{"compound": "HfMnO4", "space_group": "P21/c, monoclinic", "method": "optB88-vdW", "magnetic moment [μB/atom]": 0.00}
{"compound": "Mg2CoTa2O8", "space_group": "C2/c, monoclinic", "system": "at 300 kelvin", "method": "r2SCAN+U", "cubic forces at classical thermal displacements percent of harmonic": 15, "four phonon percent of heat carrying phonons scattering": 5, "tunnelling percent of conductivity": 11}
{"compound": "CrFe5Pd2", "space_group": "I4/mmm, tetragonal", "method": "DFT-PBEsol", "remark": "doubtful", "lattice constant a [Å]": 3.641, "lattice constant c [Å]": 14.27, "density [g/cm³]": 9.553, "mean distance to the nearest neighbour [Å]": 2.482, "mean distance from Cr to its 12 nearest neighbours [Å]": 2.493}
{"compound": "Ba2Ag4InGa3", "space_group": "P-4m2, tetragonal", "method": "DFT (r2SCAN)", "electrons per atom (filled shells, In 5p)": 2.4, "band centre from the Fermi level (filled shells, In 5p) [eV]": -2.33, "electrons per atom (filled shells, Ga 4s)": 1.5, "band centre from the Fermi level (filled shells, Ga 4s) [eV]": -6.03, "electrons per atom (filled shells, Ga 4p)": 2.6, "band centre from the Fermi level (filled shells, Ga 4p) [eV]": -2.15}
{"compound": "Zr3AlC(0 1 1) surface", "space_group": "Cmcm, orthorhombic", "system": "terminated by Zr over Zr, Zr and Al2C2", "method": "DFT (r2SCAN)", "surface energy [J/m2]": 1.85}
{"compound": "Rb3CdCr2Cl9", "space_group": "P-3m1", "method": "r2SCAN+U+rVV10", "nearest neighbours (Cr–Cl) [Å]": 2.47, "nearest neighbours (Cd–Cl) [Å]": 2.59, "nearest neighbours (Rb–Cl) [Å]": 3.53}
{"compound": "Ir3Te6S2", "space_group": "R-3, rhombohedral", "method": "DFT (r2SCAN)", "density [g/cm³]": 9.38, "energy above competing phases [meV/atom]": 185, "cohesive energy [eV/atom]": 3.89, "states at Fermi level [per eV per atom]": 0.27}
{"compound": "Ta5CrRu4", "space_group": "P4/mmm", "method": "DFT (r2SCAN)", "magnetic moment [μB/atom]": 0.05}
{"compound": "Sr3Cu3Zn", "space_group": "Cmcm, orthorhombic", "method": "DFT (r2SCAN)", "mean Bader basin volume (Sr) [Å³]": 22.4, "mean Bader basin volume (Cu) [Å³]": 26.9, "mean Bader basin volume (Zn) [Å³]": 26.6}
{"compound": "EuCr2As2", "space_group": "I4/mmm", "system": "(103) surface, ending in Cr over As", "method": "DFT (r2SCAN)", "outer atoms move out from slab middle (Cr) [Å]": -0.14}
{"compound": "HgxZn1−xTe (x = 0.5)/CdTe interface, pseudomorphic on CdTe(001)", "method": "HSE06 + spin-orbit coupling", "electron barrier from the first layer into the second [eV]": 0.415, "hole barrier from the first layer into the second [eV]": 0.348, "theoretical first layer's gap [eV]": 0.503, "theoretical second layer's gap [eV]": 1.266}
{"compound": "Sr5Ga6O14", "space_group": "P21/c", "system": "Si on Ga's site, site 4e at 0.39 0.06 0.21", "method": "DD-RSH-CAM", "transition level above valence band (+1/0) [eV]": 6.59, "transition level below conduction band (+1/0) [eV]": 0.04}
{"compound": "Ca2Sn3O8", "space_group": "C2/m, monoclinic", "method": "r2SCANh", "static dielectric constant": 8.7}
{"compound": "Hf3TaN", "space_group": "Pmn21, orthorhombic", "method": "DFT (r2SCAN)", "electrons per atom (filled shells, Hf 5d)": 2.9, "band centre from the Fermi level (filled shells, Hf 5d) [eV]": -2.13, "electrons per atom (filled shells, Ta 5d)": 3.8, "band centre from the Fermi level (filled shells, Ta 5d) [eV]": -1.80, "electrons per atom (filled shells, N 2p)": 4.1, "band centre from the Fermi level (filled shells, N 2p) [eV]": -5.45}
{"compound": "Nb5MnRh4", "space_group": "P4/mmm, tetragonal", "method": "hybrid DFT (HSE06)", "theoretical band gap [eV]": 0.00}
{"compound": "Hf2CoSb", "space_group": "P21/m", "method": "DFT (r2SCAN)", "shear modulus [GPa]": 68.4, "Young's modulus [GPa]": 173, "Poisson ratio": 0.27, "density [g/cm³]": 11.5, "hydrostatic bulk modulus [GPa]": 123, "universal anisotropy index": 0.59}
{"compound": "CrPd6Zn5", "space_group": "Cmmm, orthorhombic", "method": "DFT (r2SCAN)", "formation energy [eV/atom]": -0.51}
{"compound": "C6H4BrNO", "space_group": "P21/c", "method": "r2SCAN+rVV10", "electrons per atom (filled shells, C 2p)": 2.7, "band centre from the valence band top (filled shells, C 2p) [eV]": -5.00, "electrons per atom (filled shells, H 1s)": 0.7, "band centre from the valence band top (filled shells, H 1s) [eV]": -5.79, "electrons per atom (filled shells, O 2p)": 4.6, "band centre from the valence band top (filled shells, O 2p) [eV]": -3.24}
{"compound": "zircon-type ZrSiO4", "system": "substitutional nitrogen on the oxygen site (N_{O})", "method": "hybrid DFT (HSE06)", "remark": "the host may rearrange around N_O(+4)", "transition level above valence band (+4/+2) [eV]": 1.07, "transition level below conduction band (+4/+2) [eV]": 5.38}
{"compound": "MgIn", "space_group": "I41/amd, tetragonal", "method": "DFT (r2SCAN)", "resistivity times mean free path along worst axis [×10⁻¹⁶ Ω m²]": 9.86}
{"compound": "Mg5Pd4Ag", "space_group": "P4/mmm, tetragonal", "method": "DFT (r2SCAN)", "permittivity at 633 nm (ε1)": -12, "permittivity at 633 nm (ε2)": 5.7}
{"compound": "Nb2NiSb", "space_group": "P21/m", "method": "DFT (r2SCAN)", "density of states within about 0.2 eV of the Fermi level [states/eV per atom]": 0.731, "shear modulus (Hill average) [GPa]": 46.11, "Young's modulus (Hill average) [GPa]": 126.9, "Poisson's ratio (Hill average)": 0.376, "longitudinal speed of sound in a polycrystal [km/s]": 5.129, "transverse speed of sound in a polycrystal [km/s]": 2.290}
{"compound": "HfCo on Si(111)", "method": "r2SCAN with HSE06 band edges", "remark": "this method failed its lab check", "electron barrier [eV]": 0.37, "hole barrier [eV]": 0.75}
{"compound": "Ti2NbRe", "space_group": "Fm-3m, cubic", "method": "DFT (r2SCAN)", "bulk modulus [GPa]": 153}
{"compound": "BaLa2Se4", "space_group": "I-42d, tetragonal", "method": "r2SCAN and r2SCAN+rVV10", "highest polar longitudinal frequency [cm-1]": 210}
{"compound": "CaIrSb2", "space_group": "P4/nmm, tetragonal", "method": "DFT (r2SCAN)", "volume [Å³/atom]": 23.7}
{"compound": "NiAgSb6", "space_group": "C2/m, monoclinic", "method": "r2SCAN+rVV10", "resistivity times mean free path along worst axis [×10⁻¹⁶ Ω m²]": 23.4}
{"compound": "TlHgCl3", "space_group": "Pnma", "system": "on the r2SCAN+rVV10 structure", "method": "G0W0@HSE06", "theoretical least direct gap [eV]": 4.62, "experimental value": "band gap 2.74 eV (single crystal, 292 K, optical absorption edge)"}
{"compound": "MgCu4In", "space_group": "F-43m, cubic", "method": "vdW-DF-cx", "density of states within about 0.2 eV of the Fermi level [states/eV per atom]": 0.450}
{"compound": "ScRhSi", "space_group": "Pnma, orthorhombic", "method": "DFT (r2SCAN)", "bulk modulus [GPa]": 159}
{"compound": "B4C", "space_group": "Cm", "method": "BLYP", "isotropic shear modulus [GPa]": 204, "isotropic Young's modulus [GPa]": 471, "isotropic Poisson's ratio": 0.154, "experimental value": "B4C (R-3m): shear modulus 186.5 GPa (298 K, average of two sources), Young's modulus 448 GPa (ceramic, hot pressed), Poisson's ratio 0.21 (298 K, approximate value)"}
{"compound": "Cs2PdCl2F2", "space_group": "Cmmm, orthorhombic", "method": "r2SCAN+rVV10", "energy above hull [meV/atom]": 2, "cohesive energy [eV/atom]": 3.54, "density [g/cm³]": 4.21}